HSEsol gives orthorhombic PbCdUO$_{6}$ [Cmmm] a formation energy of -2.0 eV/atom.

HSE12+SOC predicts that hexagonal Ca$_{2}$Cu$_{2}$SiGe [P$\bar{6}$m2] (remark: doubtful: it relaxed to a cell whose proportions differ from the given one's by over 8%) has a lowest optical phonon at the zone centre (negative if imaginary) of 76.75 cm⁻¹.

r2SCAN+SOC gives orthorhombic YAu [Cmcm] a density of states within about 0.2 eV of the Fermi level of 0.640 states/eV per atom and a mean Fermi velocity of 3.632 10⁵ m/s.

r²SCAN predicts that Mn3Al [I4/mmm] has a mean Bader charge (Mn) of -0.22 e and a mean Bader charge (Al) of 0.67 e.

r2SCAN+rVV10 with HSE06 band edges predicts that the CaF$_{2}$ (111)/MgGeP$_{2}$ (110) heterojunction has a valence offset (film less substrate) of -5.05 eV and a conduction offset (film less substrate) of 2.36 eV.

r²SCAN predicts that rhombohedral Y$_{3}$Fe$_{7}$Al$_{2}$ [R$\bar{3}$m] has a mean Bader basin volume (Y) of 15.3 Å³, a mean Bader basin volume (Fe) of 17.7 Å³ and a mean Bader basin volume (Al) of 12.6 Å³.

MACE-MPA-0 (machine-learned potential) predicts that trigonal Co$_{2}$AlPb$_{2}$ [P$\bar{3}$m1] has a volume of 21 Å³/atom.

PET-MAD-S 1.6 (machine-learned potential) gives tetragonal Ag$_{2}$LuGaSe$_{4}$ [I$\bar{4}$] (remark: without LO-TO splitting) a highest zone-center phonon frequency of 232 cm-1.

r²SCAN gives TlCoMnS3 [P21/m] a nearest neighbours (Co–S) of 2.25 Å, a nearest neighbours (Mn–S) of 2.37 Å and a nearest neighbours (Tl–S) of 3.20 Å.

r²SCAN predicts that tetragonal Sr$_{2}$Pd$_{4}$SnGe$_{3}$ [P$\bar{4}$m2] has a volume of 21 Å³/atom.

r2SCAN+rVV10 predicts that rhombohedral Ba$_{2}$GaAl [R3m] has a bulk modulus of 20 GPa.

r²SCAN gives cubic Rb$_{2}$AcOsO$_{6}$ [Fm$\bar{3}$m] a site moments (Os) of 0.43 μB.

r²SCAN gives a Lu atom occupying an Y site in YO glass (atomic ratio Y:O = 40:60) (site-averaged, E$_{F}$ at VBM, referenced to hcp Lu and hcp Y) (remark: the same calculation in HSE06 failed its lab check; a learned potential made the glass) a formation energy (charge +1) of -0.07 eV, a formation energy (charge 0) of 0.08 eV and a formation energy (charge -1) of 4.01 eV.

r2SCAN+SOC gives electrons in Li2IrGa [F-43m] (remark: The undoped crystal's own electrons and holes change the coefficient by 10 μV/K or more up to 10²¹ per cm³ at 300 K, up to 10²¹ at 600 K and up to 10²¹ at 900 K, and the second set's often at heavier doping and lower temperature too. Those values hang on the overlap, and on giving electrons and holes the same relaxation time. HSE06 gives these bands no gap) a highest power factor over relaxation time (300 K) of 1.7 ×10¹⁰ W/(m K² s), a highest power factor over relaxation time (600 K) of 6.5 ×10¹⁰ W/(m K² s) and a highest power factor over relaxation time (900 K) of 14 ×10¹⁰ W/(m K² s).

r²SCAN predicts that tetragonal Y$_{4}$PtAg$_{3}$ [P4/mmm] has a phonon-limited resistivity at 300 K along the best direction in r2SCAN of 21.16 μΩ cm.

r2SCAN+rVV10 predicts that Cs2TcCl4F2 [C2/m] has a net magnetic moment of 0.0 μB/atom.

GGA-PBEsol predicts that B19 TiPt [Pmma] (+4.5% uniaxial strain along [001], other dimensions held) has a lowest optical phonon at the zone centre (negative if imaginary) of 63.36 cm⁻¹.

r2SCAN with HSE06 band edges gives a S-on-Zn antisite defect in orthorhombic MgZn$_{2}$S$_{3}$ [Imm2] a transition level above valence band (+2/+1) of 0.37 eV, a transition level below conduction band (+2/+1) of 3.32 eV, a transition level above valence band (+1/0) of 0.82 eV, a transition level below conduction band (+1/0) of 2.87 eV, a transition level above valence band (0/-1) of 1.97 eV and a transition level below conduction band (0/-1) of 1.72 eV.

r2SCAN+D3(BJ) gives orthorhombic Ba$_{2}$AgO$_{3}$ [Immm] a density of states within about 0.4 eV of the Fermi level of 0.115 states/eV per atom.

DFT-LDA predicts that SrBi2S4 [R-3m] (R-3m order with 20% unlike pairs) (remark: doubtful: it includes the strain energy of another functional's geometry) has a formation energy of -0.9 eV/atom.

r²SCAN predicts that Y8ZnAl2 [C2/m] has a mean field temperature of 50 K and a Curie Weiss temperature of 48 K.

r2SCAN+U gives cubic Mn$_{2}$Pt$_{2}$O$_{7}$ [Fd$\bar{3}$m] (evaluated at temperature T = 300 K) a median free path (heat carriers) of 44 nm, a median speed (heat carriers) of 3.4 km/s and a median lifetime (heat carriers) of 10 ps.

r²SCAN gives tetragonal Hf$_{4}$Ni$_{3}$P$_{8}$ (111) [P$\bar{4}$m2] (spin-unpolarized) a surface energy of 1.4 J/m2.

r2SCAN+rVV10 shifted to the HSE06 gap predicts that monoclinic C$_{10}$H$_{10}$Br$_{4}$ [P2$_{1}$/c] has a refractive index at long wavelengths of 1.89, an electronic permittivity of 3.56, a refractive index at 589 nm of 1.95, a birefringence at long wavelengths of 0.262, a birefringence at 589 nm of 0.312 and a Abbe number of 18.

r2SCAN+SOC gives trigonal YCrMoO$_{6}$ [P$\bar{3}$1c] a magnetic anisotropy constant of 0.034 MJ/m³, a magnetic anisotropy energy of 0.023 meV per magnetic atom and a spin magnetisation of 0.32 T.

AM05 gives chalcopyrite AgGaSe$_{2}$ an isotropic shear modulus of 19.7 GPa, an isotropic Young's modulus of 53.0 GPa, an isotropic Poisson's ratio of 0.345, an elastic constant C11 of 76.1 GPa, an elastic constant C12 of 49.3 GPa and an elastic constant C13 of 48.2 GPa. Experiment gives it a C11 of 80.1 GPa (inelastic neutron scattering), a C12 of 51.6 GPa (inelastic neutron scattering) and a C13 of 52.6 GPa (inelastic neutron scattering).

HSE gives BaV(AsO4)2 [C2/m] a sizes of the largest moments within atomic spheres (V) of 0.79 μB.

r2SCAN+rVV10 gives trigonal NaCaAlCl$_{6}$ [P312] a calculated band gap of 5.2 eV.

r2SCAN+rVV10 predicts that monoclinic Tl$_{2}$Sn$_{3}$Se$_{6}$ [C2/m] has a states at the Fermi level of 0.53 per eV per atom.

HSE gives NaCeF4 [I41/amd] a sizes of the largest moments within atomic spheres (Ce) of 0.94 μB.

r²SCAN gives orthorhombic Ge$_{2}$As$_{2}$S$_{7}$ [Fdd2] a net magnetic moment of 0.0 μB/atom.

r2SCAN and r2SCAN+rVV10 predicts that anti-Ruddlesden-Popper Ca$_{4}$Sb$_{2}$O has an electronic permittivity of 7.71, an ionic permittivity of 14.2, a refractive index of 2.78, a birefringence of 0.105, a reflectance below the gap of 0.221 and an electronic polarisability of 29.1 Å³ per formula unit.